Simulation summary

1. Gd2O4Zn in C2/m, monoclinic: DFT-r2SCAN isochoric heat capacity C_V at T = 50 K 32.2 J/(mol K), isochoric heat capacity C_V at T = 100 K 71.4 J/(mol K), isochoric heat capacity C_V at T = 200 K 121.1 J/(mol K), isochoric heat capacity C_V at T = 298 K 144.2 J/(mol K), isochoric heat capacity C_V at T = 600 K 165.2 J/(mol K), isochoric heat capacity C_V at T = 1000 K 171.5 J/(mol K)
2. TlAgThSe3 in Cmcm: r2SCAN+rVV10 isochoric heat capacity C_V at T = 50 K 79.8 J/(mol K), isochoric heat capacity C_V at T = 100 K 121.2 J/(mol K), isochoric heat capacity C_V at T = 200 K 141.6 J/(mol K), isochoric heat capacity C_V at T = 298 K 145.8 J/(mol K), isochoric heat capacity C_V at T = 600 K 148.8 J/(mol K), isochoric heat capacity C_V at T = 1000 K 149.4 J/(mol K)
3. braunite Mn7O12Si: r2SCAN+U isochoric heat capacity C_V at T = 50 K 36 J/(mol K), isochoric heat capacity C_V at T = 100 K 130 J/(mol K), isochoric heat capacity C_V at T = 200 K 286 J/(mol K), isochoric heat capacity C_V at T = 298 K 370 J/(mol K), isochoric heat capacity C_V at T = 600 K 458 J/(mol K), isochoric heat capacity C_V at T = 1000 K 482 J/(mol K); vs expt.: heat capacity = 380.2 J/(mol K) (braunite, powder, 298 K, adiabatic calorimetry)
4. SrRuO4 in I41/a: DFT-r2SCAN isochoric heat capacity C_V at T = 50 K 30.6 J/(mol K), isochoric heat capacity C_V at T = 100 K 67.2 J/(mol K), isochoric heat capacity C_V at T = 200 K 101.4 J/(mol K), isochoric heat capacity C_V at T = 298 K 118.2 J/(mol K), isochoric heat capacity C_V at T = 600 K 138.6 J/(mol K), isochoric heat capacity C_V at T = 1000 K 145.2 J/(mol K)
5. F4LaRb in Pnma, orthorhombic: DFT-r2SCAN isochoric heat capacity C_V at T = 50 K 34.2 J/(mol K), isochoric heat capacity C_V at T = 100 K 80.4 J/(mol K), isochoric heat capacity C_V at T = 200 K 123.0 J/(mol K), isochoric heat capacity C_V at T = 298 K 136.2 J/(mol K), isochoric heat capacity C_V at T = 600 K 146.4 J/(mol K), isochoric heat capacity C_V at T = 1000 K 148.2 J/(mol K)
6. LaZnAsSe in R-3m: r2SCAN+rVV10 isochoric heat capacity C_V at T = 50 K 41.2 J/(mol K), isochoric heat capacity C_V at T = 100 K 74.4 J/(mol K), isochoric heat capacity C_V at T = 200 K 92.0 J/(mol K), isochoric heat capacity C_V at T = 298 K 96.4 J/(mol K), isochoric heat capacity C_V at T = 600 K 98.8 J/(mol K), isochoric heat capacity C_V at T = 1000 K 99.6 J/(mol K)
7. ZrTa(PO4)3 in R3c: DFT-r2SCAN isochoric heat capacity C_V at T = 50 K 48 J/(mol K), isochoric heat capacity C_V at T = 100 K 114 J/(mol K), isochoric heat capacity C_V at T = 200 K 212 J/(mol K), isochoric heat capacity C_V at T = 298 K 274 J/(mol K), isochoric heat capacity C_V at T = 600 K 364 J/(mol K), isochoric heat capacity C_V at T = 1000 K 400 J/(mol K)
8. K3NpO6 in P2_1/c, monoclinic: DFT-r2SCAN isochoric heat capacity C_V at T = 50 K 58 J/(mol K), isochoric heat capacity C_V at T = 100 K 120 J/(mol K), isochoric heat capacity C_V at T = 200 K 181 J/(mol K), isochoric heat capacity C_V at T = 298 K 208 J/(mol K), isochoric heat capacity C_V at T = 600 K 236 J/(mol K), isochoric heat capacity C_V at T = 1000 K 244 J/(mol K)
9. CoLi8O6 in P6_3cm, hexagonal: r2SCAN+U isochoric heat capacity C_V at T = 50 K 14 J/(mol K), isochoric heat capacity C_V at T = 100 K 70 J/(mol K), isochoric heat capacity C_V at T = 200 K 195 J/(mol K), isochoric heat capacity C_V at T = 298 K 267 J/(mol K), isochoric heat capacity C_V at T = 600 K 342 J/(mol K), isochoric heat capacity C_V at T = 1000 K 362 J/(mol K)
10. B2Ba2CoO6 in C2/m, monoclinic: r2SCAN+U isochoric heat capacity C_V at T = 50 K 42 J/(mol K), isochoric heat capacity C_V at T = 100 K 99 J/(mol K), isochoric heat capacity C_V at T = 200 K 160 J/(mol K), isochoric heat capacity C_V at T = 298 K 192 J/(mol K), isochoric heat capacity C_V at T = 600 K 241 J/(mol K), isochoric heat capacity C_V at T = 1000 K 260 J/(mol K)
11. F6Ga2Mn in C2/c, monoclinic: r2SCAN+U isochoric heat capacity C_V at T = 50 K 53.1 J/(mol K), isochoric heat capacity C_V at T = 100 K 108.0 J/(mol K), isochoric heat capacity C_V at T = 200 K 165.6 J/(mol K), isochoric heat capacity C_V at T = 298 K 190.8 J/(mol K), isochoric heat capacity C_V at T = 600 K 214.2 J/(mol K), isochoric heat capacity C_V at T = 1000 K 220.5 J/(mol K)
12. CsRbS4W in P2_1/m, monoclinic: r2SCAN+rVV10 isochoric heat capacity C_V at T = 50 K 78.4 J/(mol K), isochoric heat capacity C_V at T = 100 K 116.9 J/(mol K), isochoric heat capacity C_V at T = 200 K 147.0 J/(mol K), isochoric heat capacity C_V at T = 298 K 159.6 J/(mol K), isochoric heat capacity C_V at T = 600 K 170.1 J/(mol K), isochoric heat capacity C_V at T = 1000 K 172.9 J/(mol K)
13. ScNi4As2 in P42/mnm: DFT-r2SCAN isochoric heat capacity C_V at T = 50 K 36.4 J/(mol K), isochoric heat capacity C_V at T = 100 K 100.1 J/(mol K), isochoric heat capacity C_V at T = 200 K 148.4 J/(mol K), isochoric heat capacity C_V at T = 298 K 161.7 J/(mol K), isochoric heat capacity C_V at T = 600 K 171.5 J/(mol K), isochoric heat capacity C_V at T = 1000 K 173.6 J/(mol K)
14. Mn4N12P6S in I-43m, cubic: DFT-r2SCAN isochoric heat capacity C_V at T = 50 K 37 J/(mol K), isochoric heat capacity C_V at T = 100 K 120 J/(mol K), isochoric heat capacity C_V at T = 200 K 253 J/(mol K), isochoric heat capacity C_V at T = 298 K 347 J/(mol K), isochoric heat capacity C_V at T = 600 K 485 J/(mol K), isochoric heat capacity C_V at T = 1000 K 538 J/(mol K)
15. Be2O5Sr3 in P2_1/c, monoclinic: DFT-r2SCAN isochoric heat capacity C_V at T = 50 K 38 J/(mol K), isochoric heat capacity C_V at T = 100 K 90 J/(mol K), isochoric heat capacity C_V at T = 200 K 152 J/(mol K), isochoric heat capacity C_V at T = 298 K 185 J/(mol K), isochoric heat capacity C_V at T = 600 K 226 J/(mol K), isochoric heat capacity C_V at T = 1000 K 240 J/(mol K)
16. Ba3Nb2O7 in I4/mmm, tetragonal: DFT-r2SCAN isochoric heat capacity C_V at T = 50 K 52 J/(mol K), isochoric heat capacity C_V at T = 100 K 120 J/(mol K), isochoric heat capacity C_V at T = 200 K 209 J/(mol K), isochoric heat capacity C_V at T = 298 K 250 J/(mol K), isochoric heat capacity C_V at T = 600 K 284 J/(mol K), isochoric heat capacity C_V at T = 1000 K 294 J/(mol K)
17. La2MgRhO6 in P21/c: DFT-r2SCAN isochoric heat capacity C_V at T = 50 K 33 J/(mol K), isochoric heat capacity C_V at T = 100 K 86 J/(mol K), isochoric heat capacity C_V at T = 200 K 162 J/(mol K), isochoric heat capacity C_V at T = 298 K 200 J/(mol K), isochoric heat capacity C_V at T = 600 K 235 J/(mol K), isochoric heat capacity C_V at T = 1000 K 244 J/(mol K)
18. CuEr3GeS7 in P6_3, hexagonal: DFT-r2SCAN isochoric heat capacity C_V at T = 50 K 78 J/(mol K), isochoric heat capacity C_V at T = 100 K 163 J/(mol K), isochoric heat capacity C_V at T = 200 K 245 J/(mol K), isochoric heat capacity C_V at T = 298 K 271 J/(mol K), isochoric heat capacity C_V at T = 600 K 292 J/(mol K), isochoric heat capacity C_V at T = 1000 K 296 J/(mol K)
19. InSiTe3 in P-31m, trigonal: r2SCAN+rVV10 isochoric heat capacity C_V at T = 50 K 59.0 J/(mol K), isochoric heat capacity C_V at T = 100 K 90.0 J/(mol K), isochoric heat capacity C_V at T = 200 K 110.5 J/(mol K), isochoric heat capacity C_V at T = 298 K 117.5 J/(mol K), isochoric heat capacity C_V at T = 600 K 122.5 J/(mol K), isochoric heat capacity C_V at T = 1000 K 124.0 J/(mol K)
20. Ba10MnO20Ru4 in I4/mmm, tetragonal: r2SCAN+U isochoric heat capacity C_V at T = 50 K 161 J/(mol K), isochoric heat capacity C_V at T = 100 K 382 J/(mol K), isochoric heat capacity C_V at T = 200 K 644 J/(mol K), isochoric heat capacity C_V at T = 298 K 749 J/(mol K), isochoric heat capacity C_V at T = 600 K 840 J/(mol K), isochoric heat capacity C_V at T = 1000 K 861 J/(mol K)
21. KLaO3Pd in C2/m, monoclinic: DFT-r2SCAN isochoric heat capacity C_V at T = 50 K 29.4 J/(mol K), isochoric heat capacity C_V at T = 100 K 70.2 J/(mol K), isochoric heat capacity C_V at T = 200 K 111.6 J/(mol K), isochoric heat capacity C_V at T = 298 K 128.4 J/(mol K), isochoric heat capacity C_V at T = 600 K 143.4 J/(mol K), isochoric heat capacity C_V at T = 1000 K 147.6 J/(mol K)
22. Ca2Al2SiO7 in P21: DFT-r2SCAN isochoric heat capacity C_V at T = 50 K 26 J/(mol K), isochoric heat capacity C_V at T = 100 K 80 J/(mol K), isochoric heat capacity C_V at T = 200 K 158 J/(mol K), isochoric heat capacity C_V at T = 298 K 204 J/(mol K), isochoric heat capacity C_V at T = 600 K 265 J/(mol K), isochoric heat capacity C_V at T = 1000 K 286 J/(mol K); vs expt.: Ca2Al2SiO7 (gehlenite, P-421m): heat capacity = 46.803 cal/(mol K) (298 K)
23. AlNOSr in Pca2_1, orthorhombic: DFT-r2SCAN isochoric heat capacity C_V at T = 50 K 13.6 J/(mol K), isochoric heat capacity C_V at T = 100 K 32.0 J/(mol K), isochoric heat capacity C_V at T = 200 K 58.8 J/(mol K), isochoric heat capacity C_V at T = 298 K 74.0 J/(mol K), isochoric heat capacity C_V at T = 600 K 91.6 J/(mol K), isochoric heat capacity C_V at T = 1000 K 96.4 J/(mol K)
24. HfRuIrAl in F-43m: DFT-r2SCAN isochoric heat capacity C_V at T = 50 K 19.6 J/(mol K), isochoric heat capacity C_V at T = 100 K 55.6 J/(mol K), isochoric heat capacity C_V at T = 200 K 84.0 J/(mol K), isochoric heat capacity C_V at T = 298 K 92.0 J/(mol K), isochoric heat capacity C_V at T = 600 K 97.6 J/(mol K), isochoric heat capacity C_V at T = 1000 K 99.2 J/(mol K)
25. Al2SbP in P-4m2: r2SCAN+rVV10 isochoric heat capacity C_V at T = 50 K 20.4 J/(mol K), isochoric heat capacity C_V at T = 100 K 44.0 J/(mol K), isochoric heat capacity C_V at T = 200 K 74.8 J/(mol K), isochoric heat capacity C_V at T = 298 K 86.8 J/(mol K), isochoric heat capacity C_V at T = 600 K 96.4 J/(mol K), isochoric heat capacity C_V at T = 1000 K 98.4 J/(mol K)
26. KYO2 in R-3m: DFT-r2SCAN isochoric heat capacity C_V at T = 50 K 14.4 J/(mol K), isochoric heat capacity C_V at T = 100 K 41.2 J/(mol K), isochoric heat capacity C_V at T = 200 K 73.2 J/(mol K), isochoric heat capacity C_V at T = 298 K 85.6 J/(mol K), isochoric heat capacity C_V at T = 600 K 96.0 J/(mol K), isochoric heat capacity C_V at T = 1000 K 98.4 J/(mol K)
27. Mg8B5N10I in Imma: DFT-r2SCAN isochoric heat capacity C_V at T = 50 K 53 J/(mol K), isochoric heat capacity C_V at T = 100 K 144 J/(mol K), isochoric heat capacity C_V at T = 200 K 302 J/(mol K), isochoric heat capacity C_V at T = 298 K 396 J/(mol K), isochoric heat capacity C_V at T = 600 K 514 J/(mol K), isochoric heat capacity C_V at T = 1000 K 559 J/(mol K)
28. La4Pb3 in I-43d, cubic: DFT-r2SCAN isochoric heat capacity C_V at T = 50 K 112.7 J/(mol K), isochoric heat capacity C_V at T = 100 K 154.7 J/(mol K), isochoric heat capacity C_V at T = 200 K 169.4 J/(mol K), isochoric heat capacity C_V at T = 298 K 172.2 J/(mol K), isochoric heat capacity C_V at T = 600 K 174.3 J/(mol K), isochoric heat capacity C_V at T = 1000 K 174.3 J/(mol K)
29. AlGaInSb3 in Imm2, orthorhombic: r2SCAN+rVV10 isochoric heat capacity C_V at T = 50 K 55.8 J/(mol K), isochoric heat capacity C_V at T = 100 K 100.2 J/(mol K), isochoric heat capacity C_V at T = 200 K 132.0 J/(mol K), isochoric heat capacity C_V at T = 298 K 141.0 J/(mol K), isochoric heat capacity C_V at T = 600 K 147.6 J/(mol K), isochoric heat capacity C_V at T = 1000 K 148.8 J/(mol K)
30. PdSeO3 in Pnma: DFT-r2SCAN isochoric heat capacity C_V at T = 50 K 19.5 J/(mol K), isochoric heat capacity C_V at T = 100 K 44.5 J/(mol K), isochoric heat capacity C_V at T = 200 K 77.0 J/(mol K), isochoric heat capacity C_V at T = 298 K 95.0 J/(mol K), isochoric heat capacity C_V at T = 600 K 115.0 J/(mol K), isochoric heat capacity C_V at T = 1000 K 121.0 J/(mol K)
31. Sr2HoMoO6 in P21/c: r2SCAN+U isochoric heat capacity C_V at T = 50 K 43 J/(mol K), isochoric heat capacity C_V at T = 100 K 103 J/(mol K), isochoric heat capacity C_V at T = 200 K 172 J/(mol K), isochoric heat capacity C_V at T = 298 K 205 J/(mol K), isochoric heat capacity C_V at T = 600 K 236 J/(mol K), isochoric heat capacity C_V at T = 1000 K 244 J/(mol K)
32. Ba2C6MgN6O6 in R-3, rhombohedral: DFT-r2SCAN isochoric heat capacity C_V at T = 50 K 52 J/(mol K), isochoric heat capacity C_V at T = 100 K 128 J/(mol K), isochoric heat capacity C_V at T = 200 K 220 J/(mol K), isochoric heat capacity C_V at T = 298 K 286 J/(mol K), isochoric heat capacity C_V at T = 600 K 410 J/(mol K), isochoric heat capacity C_V at T = 1000 K 472 J/(mol K)